First-principles data

Ti₆AuBi (space group Pm3̄) by DFT (r2SCAN) => theoretical band gap with spin-orbit coupling 0.00 eV
LaRuCo₂ (space group C2/m) by DFT-PBEsol (remark: doubtful: it relaxed to a cell whose proportions differ from the given one's by over 8%) => magnetic moment 0.62 μB/atom
Cu2HgSnTe4 (space group I-42m), (001) surface by DFT (r2SCAN) => adsorption energy of whole NH3 in r2SCAN -0.57 eV
Sc₂Co₃Ga₄ (space group Fmmm) by DFT (r2SCAN) => quadrupole coupling size (Ga) 29.9 MHz, highest NQR line (Ga) 16.4 MHz
La₃WO₆(BO₃) (space group P6₃) by DFT (r2SCAN) => mean phonon frequency (La) 134 cm-1, mean phonon frequency (W) 197 cm-1, mean phonon frequency (B) 894 cm-1, mean phonon frequency (O) 437 cm-1
PrN(100) deposited on Ho₂O₃(100) by r2SCAN+rVV10 => work of separation 1.10 J/m², shortest distance across 2.28 Å, interface dipole 0.33 eV
crednerite CuMnO₂ by DFT-PBE => volume 11.8 Å³/atom [experiment: volume = 11.38 Å³/atom (diffraction)]
IrSbAs (space group P2₁/c) by DFT (r2SCAN) => energy above hull 0.0 meV/atom, cohesive energy 4.70 eV/atom, density 10.81 g/cm³, formation energy with spin-orbit coupling -0.512 eV/atom [experiment: density = 11.04 g/cm³ (arsenopyrite, 298 K)]
Na₂(NH₃)₂B₁₂H₁₂ (space group P3̄m1), mobile electrons by HSE06 + SOC => Seebeck coefficient at 900 K (doping 1e+18 per cm³) -544 μV/K, Seebeck coefficient at 900 K (doping 1e+19 per cm³) -348 μV/K, Seebeck coefficient at 900 K (doping 1e+20 per cm³) -164 μV/K
TaW₃ (space group Immm), biaxial ε_∥ = -1.5%, (100) plane by DFT-PBEsol => density of states within about 0.2 eV of the Fermi level 0.371 states/eV per atom, mean Fermi velocity 8.017 10⁵ m/s, energy relative to the unstrained cell 12.97 meV/atom, mean in-plane stress, positive in tension -8.683 GPa
Li₄GaBr₅ (space group I4/m) by hybrid DFT (HSE06) => density 3.558 g/cm³, mean distance to the nearest neighbour 2.691 Å, lattice constant a 8.925 Å, lattice constant c 5.825 Å, mean distance from the Li site to its 6 nearest neighbours 2.821 Å
ordered RbBr₀.₂Cl₀.₈ (space group C2/m) by r2SCAN+rVV10 => elastic constant (C44) 7.2 GPa, elastic constant (C55) 11.4 GPa, elastic constant (C66) 17.4 GPa, elastic constant (C15) -2.9 GPa, elastic constant (C25) -6.2 GPa, elastic constant (C35) 9.0 GPa
Y₂BiSb (space group R3̄m) by r2SCAN+rVV10 => field gradient's asymmetry (Sb) 0.00, quadrupole coupling size (Sb) 5.10 MHz, highest NQR line (Sb) 1.53 MHz
Cs3As (space group P63cm) by r2SCAN+rVV10 => shear modulus 5.6 GPa, Young's modulus 14.3 GPa, Poisson ratio 0.29, density 4.33 g/cm³, hydrostatic bulk modulus 11.3 GPa, universal anisotropy index 0.83
MgPtIn (space group F-43m) by DFT (r2SCAN) => shear modulus 24 GPa, Young's modulus 67 GPa
brownmillerite Sr₂In₂O₅ (010) surface, terminated by a half-occupied layer of O over O by DFT (r2SCAN) => outer atoms move out from slab middle (O) -0.36 Å
TiP-type ZrAs (space group P63/mmc), (10-11) surface, ending in half a plane of As over As and Zr by DFT (r2SCAN) => work function 4.35 eV
ScHf5Co6 (space group Immm) by DFT (r2SCAN) => plasma frequency 3.93 eV, rms Fermi velocity 5.07 ×10⁵ m/s, resistivity times mean free path 17.0 ×10⁻¹⁶ Ω m², lowest plasma frequency 3.71 eV, highest plasma frequency 4.17 eV, resistivity times mean free path along best axis 15.4 ×10⁻¹⁶ Ω m²
Ta₃Nb₂Al (space group Cmmm) by DFT (r2SCAN) => volume 17.6 Å³/atom
EuAg₅ (space group P6/mmm) by DFT (r2SCAN) => bulk modulus 74 GPa
MgHfO₃ (magnesium hafnate) (space group R3c) by hybrid DFT (HSE06) => theoretical least direct gap 6.97 eV, theoretical band gap with spin-orbit coupling 6.93 eV
GaSbO4 (space group Cmmm), 121Sb Mössbauer spectrum by DFT (r2SCAN) => isomer shift against InSb (Sb) 8.26 mm/s, quadrupole coupling (Sb) -4.31 mm/s, field gradient Vzz (Sb) 9.83 ×10²¹ V/m², field gradient's asymmetry (Sb) 0.90
Ag₂MgMnCl₆ (space group R3) by r2SCAN+U shifted to the HSE06 gap => onset of direct absorption at 1 per μm 4.93 eV, theoretical onset above band gap 0.54 eV, onset of direct absorption at 10 per μm 5.39 eV, direct absorption at 589 nm 0.00 per μm, efficiency of an ideal solar cell 0.5 μm thick by direct absorption 0.0 %
ordered Ti₂In₀.₅Ga₂.₅ (space group P4/m) by DFT (r2SCAN) => nearest neighbours (Ti–Ga) 2.62 Å, nearest neighbours (Ga–Ga) 2.66 Å, nearest neighbours (In–Ga) 2.80 Å
HfTi₂S₆ (space group P3̄1m) by hybrid DFT (HSE06) => theoretical least direct gap 1.60 eV, theoretical band gap with spin-orbit coupling 0.99 eV, theoretical least direct gap with spin-orbit coupling 1.54 eV
BaZn₂As₂ (space group Fddd) by r2SCAN+rVV10 => energy above hull 59 meV/atom, cohesive energy 3.13 eV/atom, density 5.80 g/cm³
P63/mmc Cr2AlC(0001) on F-43m AlSb(111)A, fit 3 by r2SCAN+rVV10 (remark: this method failed a lab check: work of separation) => work of separation 3.14 J/m²
Ge₃N₄ (germanium(IV) nitride) (space group P31c), N interstitial by r2SCAN with HSE06 band edges (remark: further charges may be stable) => transition level below conduction band (+3/+1) 2.89 eV, transition level above valence band (+1/-1) 2.49 eV, transition level below conduction band (+1/-1) 1.31 eV, transition level above valence band (-1/-3) 3.15 eV
Mg₂AlB₆ (space group R3̄m) by hybrid DFT (HSE06) (remark: doubtful: it includes the strain energy of another functional's geometry) => energy of mixing from AlB2 and MgB2 in the P6/mmm structure -32.95 meV/atom
Tl₂CO₃ (thallous carbonate) (space group C2/m) by r2SCAN+rVV10 => electron effective mass 0.59 m_e
GeVO₄ (space group Cmmm) by r2SCAN+U => energy above hull 6 meV/atom, density 5.43 g/cm³
LaRhIn₂ (001) surface (space group Cmcm), film thickness 4.0 Å by optB88-vdW (remark: doubtful: it includes the strain energy of another functional's geometry) => surface energy 1.20 J/m2